DFT results

PBE predicts that Sc2In3GaN6 [P4mm] (ε_[001] = -2.4%, uniaxial) has a length of lattice vector a of 3.276 Å, a lattice parameter c of 13.43 Å, a mass per unit volume of 6.780 g/cc, an average nearest-neighbor distance of 2.183 Å, a minimum first-shell coordination distance d_min of Sc of 2.079 Å and a d_max from Sc to its first coordination shell of 2.316 Å.

PBE gives EuAu2Si2 [I4/mmm] a largest atom-resolved magnetic moment of 6.70 μB, a saturation magnetization of 0.00 T, an abs(P(EF)) of 0.0 % and an energy change from FM to the most stable non-FM ordering of -6 meV per magnetic atom.

PBE predicts that CaZn3O4 [P-43m] has a cell volume per atom of 14 A^3/atom.

r2SCAN gives CuPaCl6 [R-3] (remark: without LO-TO splitting) a maximum zone-center phonon frequency (no LO-TO splitting) of 330 cm^-1.

r2SCAN+rVV10 predicts that LaRh2Ge2 [I4/mmm] has a La EFG Vzz of -6.44 10²¹ V/m², a field-gradient asymmetry (Vxx − Vyy)/Vzz at the La nucleus of 0.00 and a highest ¹³⁹La NQR frequency of 6.87 MHz.

PBE predicts that AgNbSe2 [P63/mmc] has a mass per unit volume of 6.75 g/cc, an energy above the convex hull of competing phases of 46 meV/atom, an E_coh per atom of 4.29 eV per atom and a DOS at the Fermi level of 0.23 per eV per atom.

an optimally tuned hybrid (PBE-based, with a spin-orbit correction) gives LuI3 [R-3] an offset of the lowest direct gap above the band gap, calculated with the optimally tuned hybrid of 0.38 eV.

r2SCAN+rVV10 gives RbNa3Li2Sb2 [R-3m] a mass per unit volume of 3.18 g/cc and an E_coh per atom of 2.20 eV per atom.

PBE gives Lu4Os3Ga5 [Amm2] a calculated bandgap energy of 0.0 eV.

Experimentally, Mg3As2 (Pn-3m) has a volume of 22.70 Å³/atom (diffraction). r2SCAN predicts that β-Mg3As2 [P-3m1] has a cell volume per atom of 21 A^3/atom.

HSE06 predicts that Cs2NaMoBr6 [Fm-3m] has a calculated bandgap energy of 3.1 eV.

r2SCAN gives Mg2ZnNi3O6 [P2/m] a largest atom-resolved magnetic moment of 1.57 μB, a saturation magnetization of 0.00 T and an energy change from FM to the most stable non-FM ordering of -188 meV per magnetic atom.

PBE gives Cs2KCl [P4/nmm] a ΔEf of -0.9 eV per atom.

PBE predicts that La2Zn7 [Cmcm] has a cell volume per atom of 20 A^3/atom.

PBE predicts that AgRuF8 [P-1] has a ΔEf of -1.4 eV per atom.

HSE06 gives RbAuBr2 [I-42m] a calculated lowest direct bandgap of 3.94 eV.

r2SCAN predicts that KCuP [P63/mmc] has a mass per unit volume of 3.28 g/cc, an energy above the convex hull of competing phases of 92 meV/atom, an E_coh per atom of 3.04 eV per atom and a DOS at the Fermi level of 0.65 per eV per atom.

RPBE predicts that YN [Fm-3m] (in the unit cell of ScN) (remark: doubtful) has a N(E) within ~0.2 eV of EF of 0.042 states/eV per atom.

a learned potential, harmonic, on a structure that the potential relaxed and DFT didn't gives Li6Ba2Au [P4mm] (element: Ba) a wavenumber of the lowest-lying q = 0 optical phonon computed with an ML potential (negative for an unstable mode) of 32 cm^-1, an ω_max(Γ) (MLIP, no LO-TO splitting) of 346 cm^-1, a lowest phonon frequency at cell-doubling wavevectors from a machine-learning potential (negative if imaginary) of -57 cm^-1, a largest imaginary phonon frequency from a machine-learning potential (given as negative, 0 if none) of -57 cm^-1 and an upper limit of the phonon spectrum predicted by an ML potential of 360 cm^-1.

HSEsol predicts that GeSe2 [Fdd2] has a magnetic moment of 0.0 μB/atom.

r2SCAN+U predicts that FeCrO4(OH) [P-1] has a mass per unit volume of 3.36 g/cc and an energy above the convex hull of competing phases of -30 meV/atom.

r2SCAN+rVV10 predicts that KCuZrS3 [Cmcm] has a magnetic moment of 0.0 μB/atom.

r2SCAN+U gives SrCaVO4 [I4mm] a mass per unit volume of 4.51 g/cc and an energy above the convex hull of competing phases of 43 meV/atom.

PBEsol predicts that L12 LuPt3 [Pm-3m] has a lowest optical phonon frequency at Γ (imaginary shown as negative) of 122.5 cm^-1, an electron-phonon mass enhancement parameter λ of 0.269 and an electronic mean free path ℓ at 300 K of 10.41 nm.

PBE predicts that ScGaN2 [P3m1] has a Hill-averaged shear modulus GH of 58.36 GPa, a polycrystalline Young's modulus (Hill) of 155.1 GPa, an elastic constant C11 of 253.0 GPa, an elastic constant C12 of 117.2 GPa and an elastic constant C13 of 111.6 GPa.

r2SCAN gives Mo2N3 [C2/m] a cell volume per atom of 10 A^3/atom.

r2SCAN predicts that Na3Dy(BO3)2 [P212121] has a fully quasi-harmonic mean linear thermal expansivity at T = 300 K computed with r2SCAN of 9.6 10⁻⁶/K, a percentage of the positive CTE contribution offset by negative-Grüneisen modes at 300 K (r2SCAN) of 20 % and a coefficient of linear thermal expansion α along the lowest-expansion axis (300 K, r²SCAN) of -24.7 10⁻⁶/K.

Boltzmann equation in r2SCAN+U predicts that Na2MgNi3O8 [C2/m] has an average lattice thermal conductivity at 300 K (r2SCAN+U) of 10.7 W/m·K, a wave-like tunneling fraction of the lattice thermal conductivity at 300 K from the Boltzmann transport equation with r2SCAN+U of 4 %, a smallest principal value of the lattice thermal conductivity tensor at 300 K from the Boltzmann transport equation with r²SCAN+U of 2.94 W/m·K, a lattice thermal conductivity anisotropy κ_max/κ_min at 300 K (r2SCAN+U, BTE) of 4.97 and a mean relative phonon linewidth at 300 K (BTE, r2SCAN+U) of 1.2 %.

PBE gives ThUB8 [Cmmm] a largest atom-resolved magnetic moment of 1.33 μB, a saturation magnetization of 0.00 T, an abs(P(EF)) of 0.0 % and an energy change from FM to the most stable non-FM ordering of -16 meV per magnetic atom.

Experimentally, BeO (P63mc) has a band gap of 10.4 eV. GW (G₀W₀@PBEsol) gives bromellite (BeO) a calculated min. direct gap of 10.39 eV.

PBE+D3(BJ) predicts that a 2D slab of Hg2SiO4 [Fddd] (layer count 2) (remark: doubtful) has an energy of cleavage of 0.7 J/m2.

In the lab, BP (F-43m) shows a bulk modulus of 173 GPa. PET-OMAD-S (machine-learned potential) predicts that zincblende BP has a K0 of 159 GPa.